Crystal & Symmetry & Method & Result & observed \\
\hline
wurtzite AlP & - & PET-OMAD-S (machine-learned potential) & wavenumber of the lowest-lying optical phonon at the Brillouin zone centre (negative if imaginary) 91.82 cm-1; directionally averaged linear coefficient of thermal expansion (CTE) at 300 K 2.068 ppm/°C; linear thermal expansivity normal to the c-axis at 300 K 3.611 ppm/°C; linear thermal expansivity along c at 300 K -1.018 ppm/°C; heat-capacity-weighted average of the mode Grüneisen parameters at 300 K 0.304; heat capacity C_p at 300 K 41.54 J/(mol K) & AlP (F-43m): heat capacity 42.14 J/(mol K) (300 K, handbook value); AlP (zinc blende, F-43m): linear thermal expansion coefficient 4.5 10⁻⁶/K \\
wurtzite BeS & P63mc & GGA-PBEsol & wavenumber of the lowest-lying optical phonon at the Brillouin zone centre (negative if imaginary) 156.8 cm-1; directionally averaged linear coefficient of thermal expansion (CTE) at 300 K 5.785 ppm/°C; linear thermal expansivity normal to the c-axis at 300 K 6.005 ppm/°C; linear thermal expansivity along c at 300 K 5.345 ppm/°C; heat-capacity-weighted average of the mode Grüneisen parameters at 300 K 0.795; heat capacity C_p at 300 K 36.24 J/(mol K) & BeS (F-43m): heat capacity 34 J/(mol K) (298 K) \\
rock-salt CaTe & - & PET-OMAD-S (machine-learned potential) & directionally averaged linear coefficient of thermal expansion (CTE) at 300 K 13.86 ppm/°C; heat-capacity-weighted average of the mode Grüneisen parameters at 300 K 1.321; heat capacity C_p at 300 K 49.02 J/(mol K); S(298.15 K) 80.82 J/(mol K) & standard entropy 80.8 J/(mol K) (298 K) \\
B20 AlPt & No. 198 & PBEsol with the coupling to phonons & Sommerfeld coefficient 0.78 mJ/(mol K²) & Sommerfeld coefficient 0.86 mJ/(mol K²) (roughly, at low temperatures, from the heat capacity, on a single crystal) \\